Calculated properties

Formula & Symmetry & System & Theory & Remark & Result & measured \\
\hline
MgAu2SiSe4 & I-42m, no. 121 & - & BEEF-vdW & - & softest optical mode frequency at q = 0 (negative if unstable) -38.79 cm^-1 & - \\
Y5C & C2/m, no. 12 & - & r²SCAN & the magnetic order is undecided & maximum magnetic moment on an individual atom 0.15 μB; magnetization 0.00 T; magnitude of the spin polarization at the Fermi level 0.00 %; ferromagnetic stabilization energy relative to the lowest competing magnetic order -3 meV per magnetic atom & - \\
CuSeO4·H2O & P-1, no. 2 & - & r2SCAN+U & - & hull distance 0.0 meV per atom; density ρ 3.88 g/cc & - \\
C10H7NS & P-1 & - & HSE & - & theoretical smallest valence-to-conduction band separation at the same k-point 4.10 eV; theoretical electronic band gap E_g with SOC included 4.04 eV & - \\
Rb4TlBr6 & P4/mnc, no. 128 & - & r2SCAN+rVV10 & - & Tl 6s partial density of states at the Fermi level per eV per Tl atom 0.45; Tl 6p partial density of states at the Fermi level per eV per Tl atom 0.022; Br 4p partial density of states at the Fermi level per eV per Br atom 0.16 & - \\
Cu2CdSnSTe3 & Cm, no. 8 & at a pressure of 1 GPa & HISS+SOC & - & atomic volume 27 A^3/atom & - \\
WCr & Pm-3m, no. 221 & - & r²SCAN & - & Drude plasma frequency 5.06 eV; root-mean-square Fermi velocity 5.28 ×10⁵ m/s; interconnect figure of merit ρλ 11.0 ×10⁻¹⁶ Ω m²; transport spin polarization P_t -17 % & - \\
zirconium dodecaboride (ZrB12) & Fm-3m, no. 225 & - & GGA-PBEsol & - & atomic volume 8 A^3/atom & volume 7.82 Å³/atom (293 K, diffraction) \\
BaZrF6 & P21/c & - & r²SCAN & - & electron effective mass m* 7.40 m_e & - \\
KRbLiVTe4 & I-4, no. 82 & - & PET-MAD-S 1.6+D3(BJ) (machine-learned potential) & - & E_form -0.8 eV per atom & - \\
Ca2TiO4 & Pnma, no. 62 & vacant oxygen site, growth environment most conducive to this defect, lattice site 4c (0.05, 0.25, 0.72) & r2SCAN with HSE06 band edges & further charges may be stable & formation energy ΔE_f with the Fermi level at the center of the bandgap 0.49 eV & - \\
LuGeTe & P4/nmm, no. 129 & same cell size and shape as ScGeTe & optB88-vdW & - & DOS within ~0.2 eV of E_F 0.472 states/eV per atom & - \\
Bi11O16(PO4) & P1 & - & r²SCAN & - & per-atom electron population of the occupied Bi(6s) states 1.6; occupied Bi 6s band center relative to the valence band maximum -8.16 eV; per-atom electron population of the occupied Bi(6p) states 1.4; occupied Bi 6p band center relative to the valence band maximum -3.28 eV; per-atom electron population of the occupied P(3p) states 1.1; occupied P 3p band center relative to the valence band maximum -5.06 eV & - \\
BeGeN2 & I-42d, no. 122 & antimony incorporated on the germanium sublattice & DD-RSH-CAM & further charges may be stable & charge-state transition level (1+/0) referenced to the VBM 4.39 eV; charge-state transition level (1+/0) under the CBM 0.74 eV; charge-state transition level (0/1-) referenced to the VBM 4.54 eV; charge-state transition level (0/1-) under the CBM 0.60 eV & - \\
defect chalcopyrite zinc thiogallate & I-4, no. 82 & vacant zinc site & r2SCAN with HSE06 band edges & further charges may be stable & charge-state transition level (1-/2-) referenced to the VBM 1.43 eV; charge-state transition level (1-/2-) under the CBM 2.12 eV & - \\
SnSO4 & Pnma & - & r2SCAN+rVV10 & - & pressure derivative of the band gap -96.4 meV/GPa; theoretical band gap volume deformation potential 2.55 eV; theoretical a_V (lowest direct gap) 0.72 eV; bulk modulus (K) 26.5 GPa & - \\